Calculated properties

HSE06 run on ZrPbPtS6 in P3m1, No. 156 finished: calculated E_gap = 0.81 eV
HSE06 run on K2Cu2MnTe4 in C2/m finished: calculated E_gap = 0.00 eV
HSE06, changed by as much as spin-orbit coupling changes the semilocal one run on chalcopyrite silver indium selenide in I-42d, No. 122, after r2SCAN+rVV10 structural relaxation finished: calculated E_gap = 0.89 eV [experiment: band gap = 1.24 eV (chalcopyrite)]
HSE06 run on BaHf(BO3)2 in R-3, No. 148 finished: calculated E_gap = 6.61 eV
HSE06 run on Cd3SnBr8 in R-3m, No. 166 finished: calculated E_gap = 2.67 eV
r²SCAN run on AgCuIrO4 in Imma, No. 74 finished: calculated E_gap = 0.00 eV
r2SCAN+rVV10 run on germanium dioxide in P21/c, No. 14 finished: calculated E_gap = 4.16 eV [experiment: GeO2 (rutile, P42/mnm): band gap = 4.68 eV (10 K, optical absorption)]
HSE06 run on Tl2Hf(BO3)2 in R-3m, No. 166 finished: calculated E_gap = 4.79 eV
HSE06 run on Ag2CuSiS4 in I-4 finished: calculated E_gap = 0.00 eV
HSE06 run on Al4NP3 in Amm2 finished: calculated E_gap = 0.50 eV
HSE06 run on rubidium dibromoiodide in P63/mmc, No. 194 finished: calculated E_gap = 2.95 eV
r²SCAN run on ScAgZnSn in Pmmm finished: calculated E_gap = 0.00 eV
mBJ run on MnGeO2 in Cmc21, +2% biaxial strain in the (010) plane finished: calculated E_gap = 1.82 eV
r2SCAN+U run on KNiScF6 in Imma, No. 74 finished: calculated E_gap = 4.93 eV
r²SCAN run on orthorhombic calcium metagermanate perovskite, +1% [001] uniaxial strain, lateral dimensions fixed finished: calculated E_gap = 2.77 eV
HSE06 run on CaMn3(CO3)4 in R32 finished: calculated E_gap = 5.15 eV
r²SCAN run on La2CuHfS5 in Cmc21, No. 36 finished: calculated E_gap = 0.00 eV
PBEsol+DMFT run on SrAgCrTe3 in P21/m, (001) surface, 9.4 Å film finished: calculated E_gap = 0.00 eV
HSE06 run on NiIr2O6 in P42/mnm, No. 136 finished: calculated E_gap = 0.55 eV
HSE06 run on AgMnO2 in Cmcm finished: calculated E_gap = 2.17 eV [experiment: AgMnO2 (C2/m): band gap = 1.43 eV (powder, indirect optical transition)]
HSE06 run on BaBr2·2H2O in C2/c finished: calculated E_gap = 5.72 eV
HSE06 run on Sr10Fe10O27 in Pmm2 finished: calculated E_gap = 0.00 eV
GW (G0W0 from r2SCAN) run on Rb2PbHfSe4 in P1 finished: calculated E_gap = 1.95 eV
HSE06 run on CuInF6 in R-3, No. 148 finished: calculated E_gap = 4.02 eV
HSE06+D3 run on CdI2-type silicon disulfide, +6.75% [0001]/[1-100] shear strain finished: calculated E_gap = 2.16 eV
r2SCAN+rVV10 run on Ta(CN2)N in C2/m, No. 12 finished: calculated E_gap = 2.15 eV
r2SCAN+rVV10 run on Y(C2N3)(CN2) in Pnma finished: calculated E_gap = 3.20 eV
r2SCAN+rVV10 run on MgSn2As2 in R-3m, no spin finished: calculated E_gap = 0.00 eV
r2SCAN+rVV10 run on Li2Si2O5·10H2O in Cc, No. 9 finished: calculated E_gap = 2.67 eV
HSE06 run on Mg6MnFeO8 in P4/mmm, No. 123 finished: calculated E_gap = 2.86 eV
r2SCAN+rVV10 run on Fr6RaCl8 in Fm-3m, No. 225 finished: calculated E_gap = 4.92 eV
HSE06 run on C22H22N4 in P-1, No. 2 finished: calculated E_gap = 4.27 eV